Computed values

crystal  space group  case  theory  valence band maximum below the vacuum level [eV]  measured
Bi3TeO9B (10-10) surface  P6_3, No. 173  half a layer of O termination above half a layer of O and O, from the bulk band edges  r2SCAN meta-GGA  6.10  -
Al2Ga3P4Sb (010) surface  Imm2, No. 44  t_film = 4.0 Å  MVS  5.20  -
brannerite-type zinc metavanadate (20-1) surface  -  O termination above V, from the bulk band edges  HSE06 hybrid DFT  9.71  -
Al5La3O12 garnet (110) surface  -  -  r2SCAN meta-GGA  6.07  -
CdCaBaAs2 (110) surface  Cmc2_1, No. 36  t_film = 8.6 Å  HISS  3.48  -
CoVSi (001) surface  Pnma, No. 62  V termination above Si, from the bulk band edges  r2SCAN meta-GGA  3.96  -
Hg2CdSeO6 (100) surface  P-1, No. 2  t_film = 11.9 Å  WC  6.87  -
Bi2GeTe4  R-3m  (0001) surface  r²SCAN+rVV10  5.40  -
CsAu2P  Cmcm  (110) surface, 8.7 Å film  GGA-PBEsol  3.61  -
PdCaF4 (100) surface  I4/mcm, No. 140  2 F termination above CaPd, from the bulk band edges  r2SCAN meta-GGA  6.94  -
Ca2O2F2 (111) surface  C2/m, No. 12  -  r²SCAN+rVV10  4.84  -
Ca2Ge7O16  P-4b2  (100) surface, ending in O over O and Ge, from the bulk band edges  HSE06 hybrid DFT  9.01  -
HgMg3S4 (210) surface  P-43m, No. 215  half a layer of Mg termination above S, from the bulk band edges  HSE06 hybrid DFT  6.81  -
NiFeTi2Sb2 (0001) surface  R3m, No. 160  Ti termination above Fe, from the bulk band edges  r2SCAN meta-GGA  3.64  -
Au2Tl2P2Se6 (010) surface  C2/m, No. 12  2 Se (out of AuSe2) termination above Au (out of AuSe2) and Tl2P2Se2, from the bulk band edges  r²SCAN+rVV10  5.51  -
Mn4Sr7O15 (100) surface  P2_1/c, No. 14  -  r2SCAN meta-GGA  3.53  -
silver indium pyrophosphate (AgInP2O7)  P2_1/c, No. 14  (100) slab, O termination above O and P, from the bulk band edges  r2SCAN meta-GGA  7.38  -
bismuth oxytelluride (Bi2O2Te)  I4/mmm, No. 139  (101) slab, Bi termination above O, from the bulk band edges  r2SCAN meta-GGA  3.81  -
Ge2SeS  P21/m  (001) surface  r²SCAN+rVV10  4.97  Ge2SeS (alloy, Pnma): surface ionisation energy = 5.6 eV (XPS)
NiAg2Sr2O2Se2 (001) surface  I4/mmm, No. 139  half a layer of Ag termination above Se, from the bulk band edges  HSE06 hybrid DFT  5.96  -
Fe2TlS2 (011) surface  Cmcm, No. 63  S termination above S and Tl2Fe4, from the bulk band edges  r2SCAN meta-GGA  4.06  -
α-stannous oxide (001) surface  -  -  r2SCAN meta-GGA  4.51  SnO (P4/nmm): surface ionisation energy = 4.65 eV (film, p-type, measured in air, photoelectron spectroscopy in air)
angelellite (Fe4O11As2)  -  (10-2) slab, O termination above O, from the bulk band edges  r²SCAN+U  7.43  -
Hg2SnS2Br2  P21/c  (001) surface, ending in S over Hg, Hg (out of HgBr2) and S, from the bulk band edges  r²SCAN+rVV10  6.00  -
ScYN2 (110) surface  I4_1/amd, No. 141  t_film = 13.3 Å  GGA-PBEsol  3.10  -
nickel diphosphate (Ni2P2O7)  C2/m, No. 12  (11-1) slab, half a layer of O termination above half a layer of O and P, from the bulk band edges  HSE06 hybrid DFT  10.37  -
CsFeSe2  C2/c  (010) surface  r²SCAN+rVV10  4.25  -
Ba3Ga2N4  Pnna  (111) surface, ending in Ba over Ga and N, from the bulk band edges  HSE06 hybrid DFT  2.48  -
ZnSrPF (101) surface  P4/nmm, No. 129  Sr termination above ZnF, from the bulk band edges  HSE06 hybrid DFT  2.91  -
Sr5Ta4O15  P-3c1  (0001) surface, ending in Sr over 3 O, from the bulk band edges  HSE06 hybrid DFT  6.25  -
ScSiSe3  R-3  sheet, 2 layers  HSE12  6.95  -
SbSiTe3  R-3  (0001) surface  r2SCAN meta-GGA  5.04  -